DFT results

Formula & Space group & Case & Method & Remark & Result & lab value \\
\hline
orthorhombic Pt2Pd3Fe3 & Cmmm & - & r²SCAN & - & shear elastic modulus 76.6 GPa; elastic modulus 204 GPa; Poisson's ratio ν 0.33; ρ_calc 12.8 g/cm^3; bulk modulus of elasticity 199 GPa; A^U 0.61 & - \\
LiCaPdF6 & P42nm & - & r²SCAN & - & conduction-band effective mass 5.20 m_0 & - \\
tetragonal GaAgGeSe4 & I-4 & hole transport & r2SCAN + spin-orbit coupling & - & Seebeck coefficient α for a doping density of 1e+18/cm³ at 300 K 738 μV/K; Seebeck coefficient α for a doping density of 1e+19/cm³ at 300 K 540 μV/K; Seebeck coefficient α for a doping density of 1e+20/cm³ at 300 K 344 μV/K; Seebeck coefficient α for a doping density of 1e+21/cm³ at 300 K 154 μV/K & - \\
tetragonal scheelite BiVO4 & I41/a & - & r²SCAN & - & lowest zone-centre optic mode frequency (negative when imaginary) 55.46 cm⁻¹; mean high-frequency relative permittivity 6.456; long-wavelength refractive index n∞ averaged over polarisation directions 2.541; double refraction (ne − no) -0.200 & BiVO4 (phase not stated): refractive index = 2.45 (single crystal, at 670 nm, mean refractive index) \\
rhombohedral AuZn & R-3m & (4+4) SL & r²SCAN & - & volume 16.1 A^3/atom & AuZn (Pm-3m): volume = 15.48 Å³/atom (diffraction) \\
rhombohedral magnesium chloride (MgCl2) & R-3m & - & HSE & - & calculated monolayer bandgap Eg 7.50 eV & - \\
C21H16Cl2O & C2/c & - & r2SCAN+rVV10 & - & Cl quadrupolar coupling magnitude 68.0 MHz; highest zero-field quadrupole resonance frequency of the Cl nuclei 34.1 MHz & - \\
Mg5ZnIn8 & I-4 & - & r²SCAN & - & Zn 3d PDOS at EF (states/eV/Zn atom) 0.009; In 5s PDOS at EF (states/eV/In atom) 0.13; In 5p PDOS at EF (states/eV/In atom) 0.45 & - \\
MgCoSi3 & Cmmm & - & r²SCAN & - & volume 15.1 A^3/atom & - \\
sulvanite-type Cu3VTe4 & P-43m & Mo on V's site & r2SCAN+rVV10 with HSE06 band edges & further charges may be stable & unpaired-spin count for q = +1 0.00; unpaired-spin count for q = 0 1; unpaired-spin count for q = -1 2 & - \\
monoclinic CaAgSe2O6 & C2/c & - & r²SCAN & - & Pugh ratio (K/G) 2.47; longitudinal wave velocity 4.24 km/s; transverse sound velocity 2.18 km/s; Debye velocity 2.44 km/s; Debye temp. 293 K; minimum lattice thermal conductivity κ_min 0.78 W/m-K & - \\
Zn2SnSiSb2P2 & P1 & - & r²SCAN & - & volume 24.7 A^3/atom & - \\
tetragonal InRu2Ta (110) & P4/mmm & 9.0 Å slab & r²SCAN & - & vacuum work function 4.63 eV & - \\
orthorhombic AuFr & Cmcm & - & r²SCAN & - & nearest-neighbour spacing d(Au–Au) 2.92 Å; distance between the nearest francium and gold atoms 3.65 Å & - \\
orthorhombic CuLaCaTe3 & Cmcm & neutral copper interstitial, 36-atom simulation cell, with respect to the elemental phases & AM05 & doubtful: it includes the strain energy of another functional's geometry & formation energy E_f 1.26 eV & - \\
orthorhombic Al2NP (110) & Pmc21 & 9.0 Å slab & HISS & - & surface ionization potential (IP) 6.08 eV & - \\